First-principles data

PBE0-1/3 run on ordered Ba0.2Ca0.8O (C2/m), keeping the BaSr4O5 lattice finished: calculated lowest direct band-gap energy E_dir = 6.008 eV
hybrid DFT (HSE06) run on Be3Hg3SeTe5 (P3m1), uniaxial strain ε = +1% along [0001] finished: calculated lowest direct band-gap energy E_dir = 0.308 eV
hybrid DFT (HSE06) run on RbKOsO2F4 (Cm) finished: calculated lowest direct band-gap energy E_dir = 3.227 eV
DD-r²SCANH run on Ti2SiGeO8 (Pmma) finished: calculated lowest direct band-gap energy E_dir = 3.212 eV
LAK run on ordered MgSe0.5Te0.5 (R-3m), uniaxial strain ε = -0.5% along [1-100] finished: calculated lowest direct band-gap energy E_dir = 1.881 eV
hybrid DFT (HSE06) run on Ra2TeF2 (100) (I4/mmm), film thickness 8.9 Å finished: calculated lowest direct band-gap energy E_dir = 1.131 eV
hybrid DFT (HSE06) run on LiO (C2/m), uniaxial strain ε = -3.6% along [010] finished: calculated lowest direct band-gap energy E_dir = 4.998 eV [experiment: unstrained LiO (P63/mmc): optical gap = 3.0 eV (powder, 295 K, UV/Vis diffuse reflectance)]
HSE06+D3(BJ) run on 2H-WS2, uniaxial strain ε = +2% along [11-20] finished: calculated lowest direct band-gap energy E_dir = 2.145 eV [experiment: unstrained WS2 (P63/mmc): smallest direct gap = 1.97 eV (spectroscopic ellipsometry)]
hybrid DFT (HSE06) run on ordered HgS0.75Se0.25 (Pmn2_1) finished: calculated lowest direct band-gap energy E_dir = 0.367 eV
SCAN0 run on KZnCoH6 (P312) finished: calculated lowest direct band-gap energy E_dir = 5.336 eV
TPSS run on TiO2(B) (C2/m), +1% uniaxial strain along [100], other dimensions held finished: calculated lowest direct band-gap energy E_dir = 3.006 eV [experiment: unstrained TiO2 (anatase, I41/amd): smallest direct gap = 3.98 eV (experiment quoted from earlier work)]
HISS run on C26H17F2NO4 (P-1), at 2 GPa finished: calculated lowest direct band-gap energy E_dir = 3.925 eV